Calculated properties

HSE06 gives nickel zirconium sulfide (NiZrS2) (P3m1) a calculated direct gap Eg^dir of 1.02 eV. Experimentally, Rb2Pt3S4 (Fmmm) has a volume of 25.59 Å³/atom (diffraction). the RPA on the volume (on PBEsol's orbitals) gives rubidium platinum sulfide (Rb2Pt3S4) (Fmmm) a RPA atomic volume of 24.36 Å^3/atom. r²SCAN+rVV10 predicts that lead indium fluoride (PbInF7) (P2_1/c) has a crystal density of 6.24 g/cc, an energy above the convex hull of competing phases of 19 meV atom⁻¹ and an atomization energy per atom of 3.74 eV/atom. phonons alone in r²SCAN, at 300 K gives intermetallic ScRu2Sn (Fm-3m) a r2SCAN electron mean free path at room temperature of 4.6 nm. r2SCAN gives intermetallic Eu2RhIr (Fm-3m) a maximum atomic magnetic moment μ_max of 6.59 μ_B, a saturation magnetisation μ_0M_s of 1.79 T, an absolute spin polarisation at the Fermi level of 64 % and an energy of the lowest non-ferromagnetic order relative to the ferromagnetic state of 27 meV per magnetic atom. r²SCAN+rVV10 gives Sn3Ge2Br8 (P3m1) a magnetic moment of 0.00 μB/atom. PBEsol predicts that InSbNAs (P3m1) has a lowest optical phonon frequency at Γ (imaginary shown as negative) of 68.48 cm-1. optB88-vdW gives titanium silicide (TiSi) (Fm-3m) a V/N of 16.6 Å^3/atom. PBE predicts that intermetallic KNi3Sn5 (P6/mmm) has a V/N of 24.9 Å^3/atom. Measurements on SrCl2 (Fm-3m) at ambient pressure find a band gap of 7.5 eV (Cl K and L2). PBEsol predicts that fluorite-type SrCl2 (Fm-3m) (1.5 GPa) has a calculated minimum direct band gap of 5.309 eV. r2SCAN gives gold iodide (AuI) (Cmme) an electron effective mass of 0.53 mₑ. Experimentally, MgTe (F-43m) has a band gap of 3.4 eV (zincblende, direct, low temperature). HSE06@PBE predicts that zinc-blende MgTe has a calculated band-gap energy of 3.24 eV.